DFT results

Calculations on KAuCl4 [C2/c] with MACE-MPA-0 (machine-learned potential) yield an arithmetic mean of the Voigt and Reuss shear moduli of 3.74 GPa, an E_Hill of 10.15 GPa, a Poisson's ratio (Voigt–Reuss–Hill average) of 0.356, an aggregate compressional wave velocity VP of 2.215 km s⁻¹, a polycrystalline shear wave velocity of 1.046 km s⁻¹ and a θD^el of 112.1 K. With PET-MAD-S 1.6 (machine-learned potential), we obtain for RbCdIrIBr3Cl2 [P1] an arithmetic mean of the Voigt and Reuss shear moduli of 6.44 GPa, an E_Hill of 16.97 GPa, a highest phonon frequency at q = 0 for the cell used in the calculation of 305.4 cm⁻¹, an energy of mixing ΔE_mix (reference states: RbCdIrBr4Cl2 and RbCdIrI4Cl2, both in space group C2) of -3.045 meV per atom, a Poisson's ratio (Voigt–Reuss–Hill average) of 0.318 and an aggregate compressional wave velocity VP of 2.310 km s⁻¹. Calculations on HfGeO4 [I-4m2] with PBEsol yield an arithmetic mean of the Voigt and Reuss shear moduli of 59.74 GPa, an E_Hill of 161.8 GPa, an elastic modulus C11 of 322.3 GPa, an elastic modulus C12 of 101.6 GPa and an elastic modulus C13 of 139.4 GPa. Calculations on VZr2TiN4 [Cmmm] with MACE-MPA-0 (machine-learned potential) yield an arithmetic mean of the Voigt and Reuss shear moduli of 114.2 GPa, an E_Hill of 295.1 GPa, a Poisson's ratio (Voigt–Reuss–Hill average) of 0.292, an aggregate compressional wave velocity VP of 7.797 km s⁻¹, a polycrystalline shear wave velocity of 4.224 km s⁻¹ and a θD^el of 632.1 K. With PET-MAD-S 1.6 (machine-learned potential), we obtain for Ta3Pt4Cu [Pmmm] an arithmetic mean of the Voigt and Reuss shear moduli of 85.84 GPa, an E_Hill of 228.5 GPa, a Poisson's ratio (Voigt–Reuss–Hill average) of 0.331, an aggregate compressional wave velocity VP of 4.286 km s⁻¹, a polycrystalline shear wave velocity of 2.155 km s⁻¹ and a θD^el of 288.1 K. Calculations on Zn2GeSi2O8 [C2/m] with SevenNet-l3i5 (machine-learned potential) yield an arithmetic mean of the Voigt and Reuss shear moduli of 41.90 GPa, an E_Hill of 106.3 GPa, a Poisson's ratio (Voigt–Reuss–Hill average) of 0.269, an aggregate compressional wave velocity VP of 5.538 km s⁻¹, a polycrystalline shear wave velocity of 3.115 km s⁻¹ and a θD^el of 457.6 K. Calculations on CaPtO3 [Cmcm] with r²SCAN yield an arithmetic mean of the Voigt and Reuss shear moduli of 80.14 GPa, an E_Hill of 207.8 GPa, a Poisson's ratio (Voigt–Reuss–Hill average) of 0.296, an aggregate compressional wave velocity VP of 5.823 km s⁻¹, a polycrystalline shear wave velocity of 3.132 km s⁻¹ and a θD^el of 461.1 K. Calculations on NbSi2 [P6/mmm] with PET-OMat-S (machine-learned potential) yield an arithmetic mean of the Voigt and Reuss shear moduli of 35.15 GPa, an E_Hill of 97.36 GPa, a ΔE relative to P6422 of 477.9 meV per atom and a Poisson's ratio (Voigt–Reuss–Hill average) of 0.385. Experimentally, NbSi2 (P6222) has a shear modulus of 153.2 GPa (single crystal, resonant ultrasound spectroscopy) and a Young's modulus of 362.8 GPa. Experimentally, NbSi2 (P6422) has a Poisson's ratio of 0.18 (single crystal, isotropic average of resonant ultrasound elastic constants). With PET-OMAD-S (machine-learned potential), we obtain for SnGe2SiO8 [Immm] an arithmetic mean of the Voigt and Reuss shear moduli of 114.9 GPa, an E_Hill of 293.3 GPa, a Poisson's ratio (Voigt–Reuss–Hill average) of 0.277, an aggregate compressional wave velocity VP of 7.888 km s⁻¹, a polycrystalline shear wave velocity of 4.384 km s⁻¹ and a θD^el of 681.1 K. Calculations on Nb7Ta [I4/mmm] with PET-MAD-S 1.6 (machine-learned potential) yield an arithmetic mean of the Voigt and Reuss shear moduli of 13.41 GPa, an E_Hill of 38.62 GPa, an elastic modulus C11 of 124.9 GPa, an elastic modulus C12 of 106.5 GPa, an elastic modulus C13 of 93.53 GPa and an elastic modulus C33 of 139.4 GPa. With MACE-MPA-0+D3(BJ) (machine-learned potential), we obtain for BaSrZn4O6 [C2/m] an arithmetic mean of the Voigt and Reuss shear moduli of 57.60 GPa, an E_Hill of 149.3 GPa, a highest phonon frequency at q = 0 for the cell used in the calculation of 525.4 cm⁻¹, an energy of mixing ΔE_mix (reference states: SrZn2O3 and BaZn2O3, both in space group Immm) of 9.555 meV per atom, a Poisson's ratio (Voigt–Reuss–Hill average) of 0.296 and an aggregate compressional wave velocity VP of 5.684 km s⁻¹. With PBEsol, we obtain for SnGe4CSi2 [P1] an arithmetic mean of the Voigt and Reuss shear moduli of 55.33 GPa, an E_Hill of 137.1 GPa, a highest phonon frequency at q = 0 for the cell used in the calculation of 714.2 cm⁻¹, an energy of mixing ΔE_mix (reference states: SnGe5Si2 and SnC5Si2, both in space group I-4) of 67.62 meV per atom, a Poisson's ratio (Voigt–Reuss–Hill average) of 0.239 and a calculated Vickers hardness (empirical relation) of 8.355 GPa.